CdZnSSe (Pmm2), +2.4% biaxial strain in the (001) plane, other dimensions held by optPBE-vdW => calculated lowest direct band-gap energy E_dir 0.705 eV; vs experiment: Cd0.5Zn0.5S0.5Se0.5 (wurtzite, P63mc): band gap = 2.45 eV (film, 300 K, optical transmission)
Y2SiSe (P4/mmm), on the lattice of Sc2SiSe by LDA => density of states within about 0.2 eV of the Fermi energy 0.234 states/eV per atom, Fermi-surface average of v_F 5.702 10⁵ m/s